Calculated properties

tetragonal Ba₂N₅Zr₂ [P4/mmm, tetragonal], constrained to the Ba₂Zr₂O₅ lattice / SCAN / N(E) within ~0.2 eV of EF 0.801 states/eV per atom
rhombohedral hafnium diselenide [R-3m, rhombohedral] / r2SCAN+rVV10 / convex hull distance ΔE_hull 9 meV/atom / cohesive energy 5.57 eV atom⁻¹ / density ρ 7.20 g/cm3 / formation energy with SOC -1.535 eV atom⁻¹ [experiment: HfSe2 (P-3m1): density 7.46 g/cm³]
rhombohedral zirconium disulfide [R-3m, rhombohedral] / DFT-LDA / bulk modulus B0 40 GPa [experiment: ZrS2 (P-3m1): bulk modulus 32.7 GPa (powder, synchrotron XRD without pressure medium)]
cubic ordered ZnSe₀.₂₅S₀.₇₅ [P-43m, cubic], antisite Se on the Zn sublattice (SeZn), at the allowed chemical potentials that minimize its formation energy / r2SCAN with HSE06 band edges / ΔHf (EF = E_VBM + Eg/2) 2.18 eV
CdCu₂ Laves phase [P6₃/mmc, hexagonal] / r²SCAN / phonon cutoff frequency 285 cm-1 / mean phonon frequency 134 cm-1 / Debye temperature θD from the average phonon frequency 258 K / largest phonon band gap 0 cm-1 / vibrational energy at 0 K 25.0 meV/atom / constant-volume specific heat capacity at 298 K 0.300 J g⁻¹ K⁻¹
monoclinic B₂BaCaO₅ [P2₁/c, monoclinic] / r2SCAN shifted to the HSE06 gap / refractive index at 589 nm for light polarized at 3° to a 1.66 / b-axis refractive index at 589 nm 1.69 / refractive index at 589 nm for light polarized nearly perpendicular to the ab plane 1.70
Pt2SbAs [P3m1] / r²SCAN / interband part of Im ε(ω) at a photon energy of 3 eV 9.2 / interband part of Im ε(ω) at a photon energy of 5 eV 6.4
LiYCdCl6 [P-31c] / r2SCAN+rVV10 / effective mass of electrons in the (001) plane 0.78 m₀ / electron effective mass along the c axis 1.8 m₀
orthorhombic AlBa₂O₅Tl [Imma, orthorhombic] / MACE-MPA-0 (machine-learned potential) / cell volume per atom 16.6 Å³ per atom
triclinic MgO₁₃Sr₄V₃ [P-1, triclinic] / r2SCAN+U / bulk modulus B0 55 GPa
CoCr(BO3)2 [R-3] / r2SCAN+U / absolute value of eQV_zz/h at the chromium nucleus 4.98 MHz / Cr NQR frequency ν_NQR (highest line) 2.49 MHz / B-site Vzz 2.81 ×10²¹ V/m² / ηQ(B) 0.00 / absolute value of eQV_zz/h at the boron nucleus 2.76 MHz / B NQR frequency ν_NQR (highest line) 1.38 MHz
monoclinic O₄SbSc [C2/c, monoclinic] / r²SCAN / cell volume per atom 11.2 Å³ per atom